First-principles data

crystal & space group & theory & remark & formation enthalpy [eV per atom] & lab value \\
\hline
NbCuK2Se4 & Fddd & r2SCAN & - & -1.10 & - \\
Ir2CdSe4 & Fd-3m & r2SCAN & - & -0.48 & - \\
SnPb2IF5 & Cm & optB86b-vdW & - & -2.14 & - \\
GaTaF6 & Fm-3m & r2SCAN0 & - & -3.12 & - \\
ULi4O5 & I4/m & r2SCAN+rVV10 & - & -2.73 & formation enthalpy -2639.4 kJ/mol (298.15 K, solution calorimetry) \\
AsSeBr & P21/m & vdW-DF-cx & - & -0.28 & - \\
TaZrB4 & P6/mmm & r2SCAN & - & -0.89 & - \\
LiLaGe & P63mc & PBE & doubtful: it includes the strain energy of another functional's geometry & -0.67 & - \\
Bi3AsTe3Se3 & P3m1 & r2SCAN+D4 & - & -0.25 & - \\
NaNCO & R3m & vdW-DF2 & - & -1.23 & formation enthalpy -405 kJ/mol (298.15 K, critically evaluated thermochemical data) \\
VGaO3 & R3c & r2SCAN+U & - & -2.31 & - \\
CaFe2O4-type Sc2SrO4 & - & r2SCAN & - & -3.65 & - \\
NiTi2B2 & Immm & r2SCAN & - & -0.72 & - \\
ZnS & P63/mmc & PET-OMAD-S (machine-learned potential) & - & -0.54 & ZnS (β, F-43m): formation enthalpy -203 kJ/mol \\
Pb4SnGe5 & I-4m2 & SevenNet-0 (machine-learned potential) & - & 0.23 & - \\
BiPd2Lu5 & I4/mcm & r2SCAN & - & -0.73 & - \\
BePb2TeO6 & Fm-3m & r2SCAN & - & -1.35 & - \\
RuRhGaGe2 & P-4c2 & r2SCAN & - & -0.44 & - \\
CoI3O9 & R3 & r2SCAN+rVV10 & - & -0.44 & - \\
ZrAu5Al2 & P4/mmm & r2SCAN & - & -0.38 & - \\
TiH2 & P42/mnm & rSCAN & doubtful: it includes the strain energy of another functional's geometry & -0.36 & TiH2 (Fm-3m): formation enthalpy -130.3 kJ/mol (reaction calorimetry with H2 gas at 323 K) \\
Cs2ClF3 & I4mm & r2SCAN & - & -2.13 & - \\
Al2CuY & R-3m & r2SCAN & - & -0.50 & - \\
MgLaSb & P4/nmm & r2SCAN & - & -0.81 & - \\